Calculated properties

We ran r2SCAN+rVV10 on K4ZrTe4 (P42/nmc) and found that its vibrational free energy (50 K) is 16 meV/atom, its vibrational free energy (100 K) is 7 meV/atom, its vibrational free energy (200 K) is -26 meV/atom, its vibrational free energy (298 K) is -71 meV/atom, its vibrational free energy (600 K) is -252 meV/atom and its vibrational free energy (1000 K) is -553 meV/atom.
When Ba8Pd4Pt (R-3m) is calculated with r2SCAN meta-GGA, the energy of formation is -0.5 eV/atom.
We ran r2SCAN meta-GGA on YAcW2N6 (C2/c) and found that its energy above hull is 0.0 meV/atom, its cohesive energy is 6.47 eV/atom, its density is 8.03 g/cm³ and its formation energy with spin-orbit coupling is -1.229 eV/atom.
We ran a hydrogen-like model (on r2SCAN's band mass) on a magnesium-for-gallium substitution in hexagonal gallium(III) nitride (remark: a hydrogen-like estimate) and found that its defect's acceptor level, above the valence-band top is 0.14 eV and its defect's deepest level, from the nearer band edge is 0.14 eV.
We ran r2SCAN meta-GGA on Sr2AuZn4Sn3 (P-4m2) and found that its colour CIELAB (L*) is 79, its colour CIELAB (a*) is -1, its colour CIELAB (b*) is -1 and its colour CIELAB (C*) is 2.
We ran r2SCAN meta-GGA on Pd4Pt (R-3m) and found that its plasma frequency is 6.96 eV, its rms Fermi velocity is 4.31 ×10⁵ m/s, its resistivity times mean free path is 5.60 ×10⁻¹⁶ Ω m², its lowest plasma frequency is 6.24 eV, its highest plasma frequency is 7.29 eV and its resistivity times mean free path along best axis is 5.15 ×10⁻¹⁶ Ω m².
We ran r2SCAN meta-GGA on magnesium diselenite (Pbcn) and found that its bulk modulus is 64 GPa.
We ran r2SCAN meta-GGA on Ti3Fe4Al (P4/mmm) and found that its reflectance (450 nm) is 59 %, its reflectance (550 nm) is 57 %, its reflectance (633 nm) is 55 % and its reflectance (650 nm) is 56 %.
When Al on Si's site next to a vacancy of O in ZrSiO4 (I41/amd) is calculated with r2SCAN meta-GGA, the binding energy (positive if they attract) (Al_Si(0) + v_O(+2) → Al_Si–v_O(+2)) is 0.74 eV, the binding energy (positive if they attract) (Al_Si(-1) + v_O(+2) → Al_Si–v_O(+1)) is 1.11 eV, the binding energy (positive if they attract) (Al_Si(-1) + v_O(+1) → Al_Si–v_O(0)) is 0.80 eV, the binding energy (positive if they attract) (Al_Si(-1) + v_O(0) → Al_Si–v_O(-1)) is -0.21 eV and the binding energy (positive if they attract) (Al_Si(-1) + v_O(-1) → Al_Si–v_O(-2)) is -0.58 eV.
We ran r2SCAN meta-GGA on W5Sb4 (I4/m) (remark: metallic, and in good metals electrons carry most of the heat) and found that its longitudinal sound speed is 3.15 km/s, its transverse sound speed is 1.85 km/s, its mean sound speed is 2.05 km/s, its Debye temperature is 225 K and its minimum lattice thermal conductivity is 0.52 W/(m K).
When an orthorhombic Cu2GeTe3(010)/zircon-type ZrSiO4(100) stack is calculated with r2SCAN+rVV10 (remark: this method failed a lab check: work of separation), the work of separation is 0.54 J/m².
When rock-salt TaC (Fm-3m) is calculated with SevenNet-0 (machine-learned potential), the volume is 11 Å³/atom. As measured, TaC (Fm-3m) has a volume of 11.04 Å³/atom (diffraction).